| Compound | Space group | Case | Functional | Remark | Result | measured |
|---|---|---|---|---|---|---|
| (GaxSc1−x)2O3 (x = 0.75) | C2/m | random solid solution | hybrid DFT (HSE06) | - | computed band gap with spin-orbit coupling 4.58 eV; computed least direct gap 4.83 eV | - |
| orthorhombic La2CoO4 | Cmce | - | r2SCAN+U | - | volume 13.9 Å³ per atom | volume = 13.50 Å³/atom (diffraction) |
| ZnSe(110)/InGaP2(112) [zincblende (110)] interface, lattice match 2 | - | - | r2SCAN+rVV10 with dielectric-dependent hybrid r2SCAN band edges | not checked against measurements | valence offset (film less substrate) -0.74 eV; conduction offset (film less substrate) 0.11 eV | - |
| Sc6Ir5In | Immm | - | DFT (r2SCAN) | - | unscreened plasma energy of free electrons 2.36 eV; least unscreened plasma energy over polarisations 2.20 eV; lowest plasmon 13.00 eV; plasmonic quality −ε1/ε2 at 633 nm 0.58; sunlight absorbed by an opaque piece 39 %; daylight through a 10 nm film 45 % | - |